Calculated properties

VReF6 (P4/mmm), double counting: following, kelvin: 600
functional: PBEsol+DMFT at 600 K
magnetic ions' share of the states at the poorer edge of the gap by DMFT, taken as 0 if there is no gap or a wide band sets it: 0.0 %

tetragonal ScAlN2 (P-4m2), at the lattice parameters of GaAlN2
functional: GW (G0W0@PBE)
calculated smallest direct gap: 4.229 eV

tetragonal Rb7Ni2F11 (I4/mmm), double counting: following, kelvin: 600
functional: PBEsol+DMFT at 600 K, paramagnetic
paramagnet's gap by DMFT: 7.4 eV
paramagnet's largest lasting local moment along one axis by DMFT: 1.9 μB
largest instantaneous local moment along one axis by DMFT: 1.95 μB

monoclinic BiZnO2Cl (P21)
functional: HSE06+D3
calculated least direct gap: 4.59 eV
density: 5.89 g/cm³

double perovskite NaLa2RuO6
functional: r2SCAN meta-GGA
volume: 13.3 Å³ per atom
experimental value: volume = 13.24 Å³/atom (diffraction)

orthorhombic Na2MgCl4 (Pbam)
functional: r2SCAN meta-GGA
shear modulus: 14.8 GPa
Young's modulus: 38 GPa

NaCl-type InSe
functional: r2SCAN meta-GGA
volume: 25.2 Å³ per atom

murdochite-type Ni6MnO8 (Fm-3m)
functional: r²SCAN+U
bulk modulus: 185 GPa